fluorite-type nickel disilicide, under 8 GPa
functional: PBEsol
unit-cell edge length a: 5.308 Å
density: 5.101 g/cm³
mean NN distance: 2.298 Å
minimum first-shell distance around Ni: 2.298 Å
longest Ni–X distance (X = first-shell neighbor): 2.298 Å
volume change: -4.433 %
experimental value: NiSi2 (cubic, Fm-3m) at ambient pressure: a = 5.406 Å, density 4.8 g/cm³ (calculated from X-ray lattice constants)

Si2CO6 (C2, no. 5), B-on-C substitution (BC), site fraction 1/4
functional: LDA
unit-cell edge length a: 7.537 Å
b: 4.812 Å
c-axis lattice parameter: 5.038 Å
doped-site bond distance d_avg, averaged over the 4 nearest neighbours: 1.444 Å
relative change in volume per atom: 1.633 %

NaNCO (R3m, no. 160), under 2.5 GPa
functional: r2SCAN
unit-cell edge length a: 3.436 Å
c-axis lattice parameter: 15.03 Å
density: 2.108 g/cm³
mean NN distance: 1.490 Å
minimum first-shell distance around C: 1.182 Å
longest C–X distance (X = first-shell neighbor): 1.224 Å
experimental value: NaNCO (F5_1 type, R3m) at ambient pressure: density 1.937 g/cm³; NaNCO (R3m) at ambient pressure: a = 3.576, c = 15.1 Å

zinc-blende cadmium(II) sulfide, -2.25% (111) biaxial strain
functional: PBEsol
unit-cell edge length a: 5.788 Å
density: 4.955 g/cm³
mean NN distance: 2.506 Å
minimum first-shell distance around Cd: 2.506 Å
longest Cd–X distance (X = first-shell neighbor): 2.511 Å
lattice strain perpendicular to the (111) planes: 2.048 %
experimental value: unstrained CdS (cubic, F-43m): density 4.82 g/cm³; unstrained CdS (zincblende, F-43m): a = 5.82 Å (synthetic)

NbMo3Se8 (Pmm2, no. 25), under uniaxial strain of -1.5% in the [001] direction
functional: r2SCAN+D3(BJ)
unit-cell edge length a: 3.358 Å
b: 12.89 Å
c-axis lattice parameter: 5.707 Å
density: 6.804 g/cm³
mean NN distance: 2.528 Å
minimum first-shell distance around Nb: 2.562 Å

cristobalite-type boron orthophosphate (I-4, no. 82), +1.5% (110) biaxial strain
functional: r2SCAN
unit-cell edge length a: 4.374 Å
c-axis lattice parameter: 6.761 Å
density: 2.716 g/cm³
mean NN distance: 1.477 Å
lattice strain perpendicular to the (110) planes: -0.604 %
experimental value: unstrained BPO4 (I-4): a = 4.345, c = 6.641 Å (powder, 295 K, X-ray diffraction); unstrained BPO4 (high-cristobalite type, I-4): density 2.802 g/cm³ (X-ray density)

In (Im-3m)
functional: r2SCAN
unit-cell edge length a: 3.764 Å
density: 7.153 g/cm³
mean NN distance: 3.259 Å
average distance d_avg from In to the 8 nearest atoms: 3.259 Å
experimental value: In (A6, I4/mmm): density 7.31 g/cm³ (298 K)

ordered In0.75Al0.25P (Amm2, no. 38)
functional: PBE
unit-cell edge length a: 4.130 Å
b: 8.263 Å
c-axis lattice parameter: 11.69 Å
density: 4.125 g/cm³
mean NN distance: 2.480 Å
average distance d_avg from P to the 4 nearest atoms: 2.531 Å

WC-type tantalum mononitride
functional: PBEsol
unit-cell edge length a: 2.924 Å
c-axis lattice parameter: 2.871 Å
density: 15.23 g/cm³
mean NN distance: 2.216 Å
shortest interatomic distance involving Ta: 2.216 Å
experimental value: a = 2.934, c = 2.883 Å (powder XRD refinement); TaN (phase not stated): density 14.1 g/cm³ (X-ray density)

RuRhAgAl (F-43m, no. 216)
functional: PBEsol
unit-cell edge length a: 6.105 Å
density: 9.889 g/cm³
mean NN distance: 2.644 Å

ordered Mg0.5Cd0.5Te (P-4m2, no. 115)
functional: PBEsol
unit-cell edge length a: 4.583 Å
c-axis lattice parameter: 6.437 Å
density: 4.814 g/cm³
mean NN distance: 2.793 Å

B1 strontia, under 9 GPa
functional: PBEsol
unit-cell edge length a: 4.999 Å
density: 5.509 g/cm³
mean NN distance: 2.500 Å
minimum first-shell distance around O: 2.500 Å
longest O–X distance (X = first-shell neighbor): 2.500 Å
volume change: -7.682 %
experimental value: SrO (cubic, Fm-3m) at ambient pressure: a = 5.16 Å; SrO (rock-salt, Fm-3m) at ambient pressure: density 5.1 g/cm³